Simulation summary

## hexagonal hafnium diboride
DFT-PBEsol results
room-temperature resistivity: 4.8 μΩ-cm
observed: resistivity = 10 μΩ cm

## NiAs-type CuSn [P63/mmc]
DFT-r2SCAN results
mass density: 8.14 g/cm3
energy above the convex hull of competing phases: 11 meV per atom
atomization energy per atom: 3.57 eV atom⁻¹
DOS at EF: 0.31 per eV per atom

## UAuBa2O6 [#87]
DFT-r2SCAN results
mass density: 8.22 g/cm3
energy above the convex hull of competing phases: 143 meV per atom
atomization energy per atom: 5.63 eV atom⁻¹

## MnBaO2 [#64]
r2SCAN+U results
max. atomic moment: 3.83 μ_B
saturation magnetization: 0.00 T
lowest energy among non-FM spin configurations, referenced to FM: -183 meV per magnetic atom

## TlNaO [#11]
r2SCAN+rVV10 results
formation energy: -1.10 eV atom⁻¹

## Ti2NiPt [Pmm2]
DFT-r2SCAN results
formation energy: -0.66 eV atom⁻¹

## cesium hydrosulfide (CsSH) [#99]
DFT-r2SCAN results
volume: 26.8 Å³/atom

## Ru2AcAs2 [#139]
PBEsol with the coupling to phonons results
electronic heat capacity coefficient γel: 13.01 mJ/(mol K²)

## (ClO2F)(ClF3) [P1]
r2SCAN+rVV10 results
formation energy: -0.51 eV atom⁻¹

## Na11Te4F3 [#107]
DFT-r2SCAN results
calculated minimum direct energy gap: 2.14 eV

## RhNaCsH5 [#28]
DFT-r2SCAN results
mass density: 3.74 g/cm3
atomization energy per atom: 2.67 eV atom⁻¹

## Be4Na2SiP2 [#139]
LAK results
mass density: 2.20 g/cm3
energy above the convex hull of competing phases: 130 meV per atom

## Be2EuAs2 [#164]
DFT-r2SCAN results
compression modulus: 72 GPa

## Cr2BaSb2 [#139]
r2SCAN+rVV10 results
max. atomic moment: 3.59 μ_B
saturation magnetization: 0.00 T
absolute value of the spin polarization at EF: 0.0 %
lowest energy among non-FM spin configurations, referenced to FM: -48 meV per magnetic atom

## wurtzite magnesium telluride [#186]
DFT-r2SCAN results
volume: 33.8 Å³/atom
observed: volume = 32.42 Å³/atom (diffraction)

## ZrBa4O6 [#167]
DFT-r2SCAN results
formation energy: -3.10 eV atom⁻¹

## thallium metal (Tl) [#194], P = 0.5 GPa
DFT-PBEsol results
minimum optical phonon frequency ω_min at the Γ point (imaginary modes negative): 33.35 1/cm

## SbBr4Cl [#12]
r2SCAN+D4 results
volume: 37.1 Å³/atom

## Cs2AgInCl6 double perovskite [Fm-3m]
PET-OMAD-S (machine-learned potential) results
compression modulus: 32 GPa

## iridium (Ir)
DFT-PBEsol results
volume: 14.1 Å³/atom
observed: volume = 14.15 Å³/atom (diffraction)

## GaP, doped with 10^15.6 cm⁻³ Mg, grown at 800 °C with anion share 0.5 and 10^−1 bar of hydrogen, annealed at 475 °C
HSE (33% exact exchange) defect energies in mass action results
decimal logarithm of the hole number density per cubic centimetre: 15.60

## AlMg6B3S12 [#6]
DFT-PBE results
remark: doubtful
directional harmonic mean hole mass ⟨1/mh*⟩⁻¹: 1.118 m_e

## indium(III) phosphide (InP), biaxial ε∥ = -1%, (111) plane
DFT-PBEsol results
a: 5.852 Å
mass density: 4.833 g/cm3
mean nearest-neighbor separation: 2.531 Å
minimum distance from P to its nearest neighbors: 2.531 Å
maximum first-shell bond length around phosphorus: 2.542 Å
out-of-plane strain ε⊥ for the (111) orientation: 0.616 %
observed: unstrained InP (F-43m): density = 4.78 g/cm³ (single crystal, 298 K); unstrained InP (cubic, F-43m): a = 5.869 Å

## Mg2CaAs2 [#164]
DD-r2SCANH with spin-orbit coupling results
excess of the smallest direct bandgap over the fundamental bandgap at the DD-r2SCANH level: 0.64 eV

## GePH2 [I41]
DFT-r2SCAN results
formation energy: 0.06 eV atom⁻¹

## CdCu2O2 [#141]
a calculation of effective masses (r2SCAN on HSE06's structure, without spin-orbit coupling) results
hole effective mass in the lightest direction: 3.67 m_e
maximum eigenvalue of the hole effective-mass tensor: 3.82 m_e
energy separation between the highest and second-highest valence bands at the VBM k-point: 0.00 eV
minimum energy separation to the next conduction band for states near the CBM: 1.05 eV
smallest energy separation to the next band among states near the valence band maximum: 0.00 eV
larger of the average electron and hole effective masses in r2SCAN: 3.77 m_e

## CoSrO2 [#62], double counting: following, kelvin: 600
PBEsol+DMFT at 600 K, paramagnetic results
paramagnetic DFT+DMFT gap: 3.5 eV
largest long-lived local moment along one axis in paramagnetic DMFT: 2.8 μ_B
highest DMFT-calculated instantaneous local moment along the quantization axis: 2.87 μ_B

## AlInP2 [#156]
DFT (LDA) results
calculated smallest valence-to-conduction band gap at the same k-point: 1.518 eV
observed: Al0.5In0.5P (alloy, F-43m): smallest direct gap = 2.69 eV (film, 5 K)

## MoW2N3 [#187]
DFT-PBEsol results
ab-plane ρ × λ: 6.085 10⁻¹⁶ Ω m²
ρ0λ along c: 6.266 10⁻¹⁶ Ω m²
polycrystalline Poisson's ratio ν (Hill average): 0.311
aggregate compressional wave velocity VP: 6.611 km/s
polycrystalline transverse sound velocity: 3.462 km/s
Debye temperature (elastic): 534.6 K

## GaAlSb2 [P-4m2]
HSEsol results
formation energy: -0.24 eV atom⁻¹

## rock-salt SrSe [Fm-3m], -2.4% uniaxial strain along [110]
r2SCAN+D3(BJ) results
remark: doubtful
electron effective mass m*: 0.39 m_e

## Bi2CuMnO6 [P21/c]
DFT-r2SCAN results
net spin moment: 0.20 Bohr magnetons per atom